{"compound": "CuHoGe", "space_group": "P6_3/mmc", "method": "HSE06", "remark": "4f levels left out", "computed VBM–CBM gap [eV]": 0.00}
{"compound": "Bi7Sb3", "space_group": "R3m", "method": "r²SCAN+rVV10", "colour parameter L*": 90, "color coordinate a*": -2, "CIE 1976 b* coordinate": -2, "colour coordinate C* (CIELAB)": 3}
{"compound": "AuSrGe", "space_group": "P-6m2", "method": "r2SCAN", "T_vis of a 10 nm film [%]": 37, "hyperbolic spectral bandwidth Δ(ħω) [eV]": 0.26, "mean imaginary part of the interband dielectric function from 800 to 2500 nm": 9.2}
{"compound": "InRh4Mg2Sc", "space_group": "P4/mmm", "method": "r2SCAN", "Mg–Rh nearest-neighbor distance [angstrom]": 2.72, "Sc–Rh nearest-neighbor distance [angstrom]": 2.72, "Rh–In nearest-neighbor distance [angstrom]": 2.73}
{"compound": "V8O", "space_group": "P-1", "method": "r²SCAN+rVV10", "theoretical density [g/cm³]": 6.32, "E_compound − E_competing phases [meV atom⁻¹]": 21, "cohesive energy [eV/atom]": 5.24, "DOS(EF) [per eV per atom]": 1.02}
{"compound": "Al2RuSc", "space_group": "P2_1/m", "method": "r2SCAN", "elastic constant C46 [GPa]": 3.1}
{"compound": "La5Si4", "space_group": "P41212", "method": "r2SCAN", "d ln M/d ln V": 1.48, "bulk modulus B [GPa]": 58.3}
{"compound": "Sr2MoO5", "space_group": "C2/m", "method": "r2SCAN", "ωLO,max [1/cm]": 933}
{"compound": "LaRhC", "space_group": "P42/mmc", "system": "(102) surface", "method": "r2SCAN", "surface energy γ [J m-2]": 1.21}
{"compound": "Bi2Sb2S3", "space_group": "R-3m", "method": "r²SCAN+rVV10", "magnetic moment [Bohr magnetons per atom]": 0.00}
{"compound": "K2CdSnS4", "space_group": "I-42m", "system": "+1% biaxial strain in the (110) plane", "method": "PBEsol", "average volume per atom [A^3/atom]": 25.1}
{"compound": "rokühnite (FeCl2·2H2O)", "method": "r²SCAN+U+rVV10", "Cl NQCC (absolute value) [MHz]": 7.17, "highest nuclear quadrupole resonance frequency of chlorine [MHz]": 3.99}
{"compound": "GaCsSe2", "space_group": "C2/c", "system": "P = 2 GPa", "method": "r2SCAN", "unit-cell edge length a [angstrom]": 7.344, "length of lattice vector b [angstrom]": 12.22, "lattice parameter c [angstrom]": 6.121, "theoretical density [g/cm³]": 4.799, "mean nearest-neighbour distance [angstrom]": 2.711, "distance from gallium to the closest atom in its first coordination shell [angstrom]": 2.404, "measured": "GaCsSe2 (C2/c): a = 7.651, b = 12.552, c = 6.17 Å (295 K, powder X-ray diffraction, on the paper's own axes)"}
{"compound": "SnV4O12", "space_group": "C2", "method": "r2SCAN", "remark": "signs depend on the cell's orientation", "electronic part of the linear electro-optic coefficient r22 [pm/V]": 1.79, "electronic part of the linear electro-optic coefficient r43 [pm/V]": 0.71, "electronic part of the linear electro-optic coefficient r32 [pm/V]": 0.61, "electronic part of the linear electro-optic coefficient r61 [pm/V]": 0.76, "electronic part of the linear electro-optic coefficient r63 [pm/V]": -0.08, "electronic part of the linear electro-optic coefficient r12 [pm/V]": 0.79}
{"compound": "corundum (Al2O3)", "system": "complex formed by a Zn substitutional on Al and a Cl substitutional on O", "method": "r2SCAN", "minimum energy found with respect to the nearest pair for charge 0 and defect–defect distance 3.22 Å [eV]": 0.53, "minimum energy found with respect to the nearest pair for charge 0 and defect–defect distance 3.43 Å [eV]": 0.50, "minimum energy found with respect to the nearest pair for charge 0 and defect–defect distance 3.56 Å [eV]": 0.57, "minimum energy found with respect to the nearest pair for charge 0 and defect–defect distance 3.86 Å [eV]": 0.46, "minimum energy found with respect to the nearest pair for charge 0 and defect–defect distance 4.16 Å [eV]": 0.61, "minimum energy found with respect to the nearest pair for charge 0 and defect–defect distance 4.33 Å [eV]": 0.73}
{"compound": "SnCa3F2", "space_group": "Cmcm", "system": "p-type transport", "method": "HSE06+SOC", "Seebeck coefficient S at T = 300 K and doping concentration 1e+18 cm⁻³ [uV/K]": 582, "Seebeck coefficient S at T = 300 K and doping concentration 1e+19 cm⁻³ [uV/K]": 385, "Seebeck coefficient S at T = 300 K and doping concentration 1e+20 cm⁻³ [uV/K]": 201, "Seebeck coefficient S at T = 300 K and doping concentration 1e+21 cm⁻³ [uV/K]": 53}
{"compound": "Hf2Ti2Se7Te", "space_group": "Pm", "system": "sheet, 2 layers", "method": "r²SCAN+D3(BJ)", "energy of cleavage [J m-2]": 0.39}
{"compound": "Zr2TlC", "space_group": "P63/mmc", "method": "r²SCAN+SOC", "remark": "The undoped crystal's own electrons and holes change the coefficient by 10 μV/K or more up to 10²¹ per cm³ at 300 K, up to 10²¹ at 600 K and up to 10²¹ at 900 K, and the second set's often at heavier doping and lower temperature too. Those values hang on the overlap, and on giving electrons and holes the same relaxation time. r2SCAN can close a real gap. HSE06 gives these bands no gap", "intrinsic S at 300 K [uV/K]": 10, "intrinsic S at 600 K [uV/K]": 16, "intrinsic S at 900 K [uV/K]": 20}
{"compound": "Rh2AlFeO6", "space_group": "P-6m2", "method": "r²SCAN+U", "magnetic moment [Bohr magnetons per atom]": 0.00}
{"compound": "Rb2CaNpO6", "space_group": "Fm-3m", "method": "r2SCAN", "ε2^inter(0.5 eV)": 6.2, "ε2^inter(0.75 eV)": 0.98, "ε2^inter(1 eV)": 0.13, "ε2^inter(1.25 eV)": 0.00, "ε2^inter(1.5 eV)": 0.02, "ε2^inter(2 eV)": 0.57}
{"compound": "Li2AlO4B", "space_group": "P2_1/c", "method": "r2SCAN", "averaged Li self-IFC [N/m]": 77, "averaged Al self-IFC [N/m]": 477, "averaged B self-IFC [N/m]": 634, "averaged O self-IFC [N/m]": 340}
{"compound": "ZnHgBeTe3", "space_group": "Imm2", "method": "HSE06", "computed VBM–CBM gap [eV]": 1.64}
{"compound": "Sr2FeIrO6", "space_group": "P21/c", "method": "r²SCAN+U", "DOS(EF) [per eV per atom]": 0.23}
{"compound": "MnCu2PbCl8", "space_group": "P-1", "method": "r2SCAN", "average manganese spin moment with its induced spin polarisation included [μB]": 2.99}